DFT results

Calculations on ε-titanium hydride in I4/mmm with DFT-r2SCAN (remark: without LO-TO splitting) yield a maximum zone-center phonon frequency (no LO-TO splitting) of 1412 cm-1.
Calculations on intermetallic Nb₅Pt₃ in Pmn2₁ with DFT-r2SCAN yield a r.m.s. velocity on the Fermi surface of 1.90 10⁵ m/s.
Calculations on LiCaH3 in Pm-3m (gap: G0W0) with the Bethe-Salpeter equation (on r²SCAN's bands, from G0W0's gap) yield a calculated excitation energy of the lowest bright exciton (using the G0W0 quasiparticle gap) of 4.71 eV.
With r²SCAN+rVV10, we obtain for the rubidium lutetium bromide Rb₃LuBr₆ in R3̄c a D_calc of 4.06 g/cc, a decomposition energy (negative if stable) of 12 meV atom⁻¹ and a cohesive energy of 3.66 eV per atom.
Calculations on GaAl₂AsN₄ in I4̄2m with PET-OMat-S (machine-learned potential) yield a lowest optical phonon frequency at Γ (imaginary shown as negative) of 133.1 cm-1.
With DFT-r2SCAN, we obtain for the iron palladium oxide FePdO₄ in Cmmm a net spin moment of 0.00 μB/atom.
Calculations on SrSiB₂O₆ in Cc with DFT-PBE yield a cell volume per atom of 10.9 Å³ per atom.
Calculations on kotulskite (palladium monotelluride) with DFT-r2SCAN yield a cell volume per atom of 21.7 Å³ per atom. When it is measured, the volume is 21.17 Å³/atom (diffraction).
With PET-OMAD-S (machine-learned potential), we obtain for BaAlGe in P-6m2 a bulk modulus K of 45 GPa.
With the Bethe-Salpeter equation (on r²SCAN's bands), we obtain for calcium silicon nitride (CaSiN₂) in P4₁2₁2 (gap: G0W0) a S1 exciton binding energy (BSE) of 0.432 eV.
Calculations on In2NAs in P-4m2 with DFT-PBEsol yield a bulk modulus K of 83 GPa.
Calculations on Sr₂Sb₂O₂Se₃ in C2/m with DFT-r2SCAN yield a cell volume per atom of 24.0 Å³ per atom. In the lab, Sr2Sb2O2Se3 (P21/c) shows a volume of 24.05 Å³/atom (295 K, diffraction).
With DFT-PBEsol, we obtain for BPSe4 in I-4 a cell volume per atom of 22.3 Å³ per atom.
Calculations on intermetallic ZrHgZn in P6₃/mmc with DFT-PBEsol yield a ΔEf of -0.28 eV per atom.
With DFT-PBE, we obtain for rutile titanium dioxide an average high-frequency dielectric constant of 7.924 and a polarization-averaged long-wavelength refractive index of 2.815. In the lab, it shows an electronic permittivity of 7.37 (rutile, weighted mean over directions) and a refractive index of 2.616 (rutile, at 589 nm, lower of two principal indices).
With DFT-PBE, we obtain for the zirconium ruthenium germanide ZrRuGe in Ima2 a ΔEf of -0.79 eV per atom.
Calculations on Na₂Ge₃P₃ in C2/m with r²SCAN, of the electrons alone, at long wavelengths yield a birefringence of 0.533 and a refraction index of 2.834.
With DFT-r2SCAN, we obtain for EuB₂O₃F₂ in Pnc2 (remark: the magnetic order is undecided) a largest local moment of 6.82 Bohr magnetons, a magnetisation μ0M of 1.05 T and an E(lowest non-FM order) − E(FM) of 0.0 meV per magnetic atom.
With GW (G0W0 from PBE), we obtain for ZrPtGe in F-43m (+1% biaxial strain in the (111) plane) a calculated Eg (direct) of 2.298 eV.
With PET-MAD, anharmonic (SCPH), on a structure that the potential relaxed and DFT didn't, we obtain for the yttrium titanium oxide Y₂Ti₃O₉ in Cc (temperature: 300) a MLIP-based SCPH lowest static phonon frequency of the superlattice at 300 K of 38 cm-1, a static ω of the softest cell-doubling phonon (T = 300 K, SCPH, ML potential) of 38 cm-1, a static frequency of the lowest Γ-point optical phonon, if polar, at 300 K from SCPH with a machine-learned potential of 51 cm-1, a lattice anharmonicity σ for thermal plus zero-point displacements at 300 K by SCPH with a machine-learning force field of 0.24, a vibrational free energy at 300 K from SCPH with a machine-learned potential of 43.8 meV atom⁻¹ and a minimum T with no imaginary phonon modes (SCPH + MLIP) of 0.0 K.
Calculations on SmSiBO₅ in P3₁ with DFT-HSE06 (remark: 4f levels left out) yield a calculated band gap Eg of 7.21 eV.
With optB88-vdW, we obtain for HfZrSO in P-6m2 (2 + 2 superlattice) a cell volume per atom of 14.8 Å³ per atom.
With DFT-r2SCAN, we obtain for intermetallic TiRu₃Ta₂ in P3̄m1 a density of states within about 0.2 eV of the Fermi energy of 1.022 states/eV per atom, a Drude plasma energy ħω_p averaged over directions of 5.026 eV, a Drude plasma frequency for light polarized in the basal plane of 4.873 eV, a c-axis unscreened plasma energy of 5.321 eV, a (ρλ)_avg over directions of 8.194 10⁻¹⁶ Ω m² and a product of resistivity and electron mean free path in the ab plane of 8.441 10⁻¹⁶ Ω m².
With G0W0 from r²SCAN (with r²SCAN's spin-orbit coupling added), we obtain for the thallium strontium vanadium oxide Tl₄SrV₂O₈ in C2 a calculated direct bandgap Eg,dir (G0W0 with SOC) of 3.91 eV and a calculated energy difference between the lowest direct and fundamental quasiparticle gaps (G₀W₀ including spin–orbit coupling) of 0.06 eV.
With DFT-r2SCAN, we obtain for the lithium calcium silicide LiCaSi in Immm a D_calc of 1.93 g/cc, a decomposition energy (negative if stable) of 160 meV atom⁻¹, a cohesive energy of 3.08 eV per atom and a Fermi-level density of states of 0.40 per eV per atom.
With DFT-PBEsol, we obtain for the iridium tin sulfide Ir₃Sn₂S₂ in R3̄m a D_calc of 11.72 g/cc, an average nearest-neighbor distance of 2.448 Å, a lattice parameter along the a axis of 5.685 Å, a c-axis lattice parameter of 13.34 Å and an average distance from the Ir site to its 2 nearest neighbors of 2.311 Å.
Calculations on the sodium bismuth zinc telluride NaBiZn₂Te₄ in P3̄m1 with r²SCAN+rVV10 yield a ΔEf of -0.53 eV per atom.
With DFT-r2SCAN, we obtain for intermetallic Gd₆CoCuCd in Immm a largest local moment of 7.31 Bohr magnetons, a magnetisation μ0M of 2.23 T and a spin polarization ratio at the Fermi energy (absolute value) of 19 %.
With DFT-PBE, we obtain for SrAlGeH in P3m1 ((0001) biaxial strain, ε = +2%) a cell volume per atom of 20.3 Å³ per atom.
With r²SCAN+rVV10, we obtain for the mercury niobium fluoride Hg₃NbF₆ in P3̄1m a D_calc of 8.20 g/cc, a cohesive energy of 3.77 eV per atom and a Fermi-level density of states of 0.08 per eV per atom.
Calculations on alpha-titanium in P6₃/mmc ((0001) biaxial strain, ε = +0.8%) with WC yield a cell volume per atom of 17.0 Å³ per atom. Measurements on unstrained Ti (P63/mmc) find a volume of 17.66 Å³/atom (diffraction).
Calculations on titanium(III) oxychloride (TiOCl) in Pmmn with rev-vdW-DF2 yield a net spin moment of 0.00 μB/atom.